Simulation summary

Crystal & Space group & Case & experiment & Theory & Remark & ω$_{max}$(Γ) [cm^-1] \\
\hline
Al2 In1 N5 Sc2 & #166 & (0001)-plane biaxial strain: -3.6% & - & r²SCAN & without LO-TO splitting & 785 \\
Al1 Cu1 Ge1 S4 & #82 & - & - & r²SCAN & without LO-TO splitting & 436 \\
wurtzite CdTe & P63mc & +3% shear strain between [11-20] and [1-100] & unstrained CdTe (F-43m): highest zone-centre phonon = 141 cm⁻¹ (Raman scattering) & PET-OMat-S (machine-learned potential) & without LO-TO splitting & 135 \\
Ag10PtAu & Fmmm & - & - & PBEsol & without LO-TO splitting & 179 \\
F6 K1 Li1 Zr1 & #149 & - & - & HSE06 & without LO-TO splitting & 582 \\
Au1 Pd1 Zn1 & #107 & (001)-plane biaxial strain: +2.25% & - & PET-OMAD-S (machine-learned potential) & without LO-TO splitting & 193 \\
As1 Ge1 Se1 & #52 & - & - & r²SCAN+rVV10 & without LO-TO splitting & 323 \\
N1 Se1 Sn1 & #14 & - & - & r²SCAN+rVV10 & has imaginary modes; without LO-TO splitting & 2380 \\
Cu1 I1 O6 Sr1 & #149 & uniaxial [1-100] strain of +1.5% & - & HISS & without LO-TO splitting & 776 \\
Al3 Rh1 S6 & #148 & - & - & PET-OMat-S (machine-learned potential) & without LO-TO splitting & 384 \\
CuAu-type NbIr & - & uniaxial [100] strain of -1.5% & - & HSE06 & without LO-TO splitting & 213 \\
phi-AgIn$_2$ & #140 & at a pressure of 0.5 GPa & - & PBEsol & without LO-TO splitting & 176 \\
Cd2HgZn2Te5 & R3m & - & - & r²SCAN & without LO-TO splitting & 186 \\
KSrSb & P4/nmm & - & - & PBEsol & without LO-TO splitting & 140 \\
Cd3 K6 O1 & #12 & - & - & r²SCAN & without LO-TO splitting & 278 \\
Ga3SiCN3 & Pm & - & - & r²SCAN & without LO-TO splitting & 796 \\